Task: estimate the r2SCAN meta-GGA result for C15 TaV₂ (Fd3̄m).
Answer: vibrational entropy (50 K) 6.6 J/(mol K), vibrational entropy (100 K) 26.7 J/(mol K), vibrational entropy (200 K) 64.5 J/(mol K), vibrational entropy (298 K) 91.2 J/(mol K), vibrational entropy (600 K) 141.3 J/(mol K) and vibrational entropy (1000 K) 179.1 J/(mol K)

Task: estimate the r2SCAN meta-GGA result for La₇Zn₃ (C2/m).
Answer: energy above hull 29 meV/atom, cohesive energy 3.38 eV/atom, states at Fermi level 0.97 per eV per atom, unenhanced Sommerfeld coefficient 22.9 mJ/(mol K²) and density 6.39 g/cm³

Task: estimate the r2SCAN meta-GGA result for UOTe (uranium oxytelluride) (P4/nmm).
Answer: energy above hull 0.0 meV/atom, cohesive energy 5.93 eV/atom, states at Fermi level 0.23 per eV per atom, unenhanced Sommerfeld coefficient 1.62 mJ/(mol K²), density 10.19 g/cm³ and formation energy with spin-orbit coupling -2.410 eV/atom
Measurements on it find a Sommerfeld coefficient of 6 mJ/(mol K²) (roughly, at a low temperature, from the heat capacity, on a single crystal) and a density of 10.55 g/cm³ (tetragonal).

Q: What does r2SCAN meta-GGA give for trigonal BaSi2 (P-3m1) (at 0.5 GPa)?
A: The lowest optical phonon at the zone centre (negative if imaginary) is 140.7 cm⁻¹, the mean linear thermal expansion coefficient at 300 K is 9.972 10⁻⁶/K, the thermal expansion coefficient across the c axis at 300 K is 9.541 10⁻⁶/K, the thermal expansion coefficient along the c axis at 300 K is 10.83 10⁻⁶/K, the mean Grüneisen parameter at 300 K is 1.125 and the heat capacity at constant pressure at 300 K is 69.36 J/(mol K).
Experimentally, BaSi2 (Pnma) at ambient pressure has a linear thermal expansion coefficient of 8.4 10⁻⁶/K (300 to 1373 K) and a linear thermal expansion coefficient of 8.2 10⁻⁶/K (293 to 923 K).

Task: estimate the r2SCAN+DMFT at 600 K with a fixed double counting result for NiCoSe4 (P21/c) (double counting: fixed, bands: r2scan, kelvin: 600).
Answer: magnetic ions' share of the states at the poorer edge of the gap by DMFT, taken as 0 if there is no gap or a wide band sets it 0.00 % and electronic heat capacity coefficient by DMFT 22.8 mJ/(mol K²)

Task: estimate the PBEsol+DMFT result for WRhO4 (Cmmm).
Answer: electronic heat capacity coefficient γ 3.462 mJ/(mol K²)

Q: What does PBEsol+DMFT give for RuCo₃Ag (R3m) (4 GPa)?
A: The electronic heat capacity coefficient γ is 54.00 mJ/(mol K²).

Task: estimate the r2SCAN, harmonic, at constant volume result for LuAl(BO₃)₂ (R3̄).
Answer: harmonic heat capacity at 298 K by r2SCAN 150 J/(mol K)

Task: estimate the r2SCAN+rVV10 result for RbPrS₂ (R3̄m).
Answer: isochoric heat capacity (50 K) 35.2 J/(mol K), isochoric heat capacity (100 K) 67.2 J/(mol K), isochoric heat capacity (200 K) 89.2 J/(mol K), isochoric heat capacity (298 K) 94.8 J/(mol K), isochoric heat capacity (600 K) 98.4 J/(mol K) and isochoric heat capacity (1000 K) 99.2 J/(mol K)

Task: estimate the r2SCAN+rVV10, harmonic, at constant volume result for CsGaTe2 (I4/mcm).
Answer: harmonic heat capacity at 298 K by r2SCAN 97.2 J/(mol K)

Task: estimate the r2SCAN+rVV10 result for Sr6IrCu (C2/m).
Answer: energy above hull 60 meV/atom, cohesive energy 2.98 eV/atom, states at Fermi level 0.67 per eV per atom, unenhanced Sommerfeld coefficient 12.64 mJ/(mol K²), density 3.83 g/cm³ and formation energy with spin-orbit coupling -0.040 eV/atom

Q: What does PBEsol+DMFT give for Rh (Fm-3m)?
A: The electronic heat capacity coefficient γ is 3.656 mJ/(mol K²).
When Rh (Fm-3m) is measured, the Sommerfeld coefficient is 4.65 mJ/(mol K²) (from 1.8 to 4.2 K, from the heat capacity).

Task: estimate the r2SCAN meta-GGA result for SrMgPdSi2 (I-4m2).
Answer: energy above hull 36 meV/atom, cohesive energy 3.97 eV/atom, states at Fermi level 0.30 per eV per atom, unenhanced Sommerfeld coefficient 3.50 mJ/(mol K²) and density 4.61 g/cm³

Q: What does r2SCAN meta-GGA give for CaPt₅Sb (R3̄)?
A: The energy above hull is 30 meV/atom, the cohesive energy is 5.31 eV/atom, the states at Fermi level is 0.74 per eV per atom, the unenhanced Sommerfeld coefficient is 12.18 mJ/(mol K²), the density is 14.73 g/cm³ and the formation energy with spin-orbit coupling is -0.554 eV/atom.

Q: What does r2SCAN meta-GGA give for CuRhSiS₄ (Imma)?
A: The vibrational entropy (50 K) is 7.7 J/(mol K), the vibrational entropy (100 K) is 35.0 J/(mol K), the vibrational entropy (200 K) is 101.5 J/(mol K), the vibrational entropy (298 K) is 156.8 J/(mol K), the vibrational entropy (600 K) is 268.8 J/(mol K) and the vibrational entropy (1000 K) is 355.6 J/(mol K).

Q: What does r2SCAN meta-GGA give for La4RhIr2 (C2/m)?
A: The energy above hull is 11 meV/atom, the cohesive energy is 5.81 eV/atom, the states at Fermi level is 0.58 per eV per atom, the unenhanced Sommerfeld coefficient is 9.59 mJ/(mol K²), the density is 8.64 g/cm³ and the formation energy with spin-orbit coupling is -0.725 eV/atom.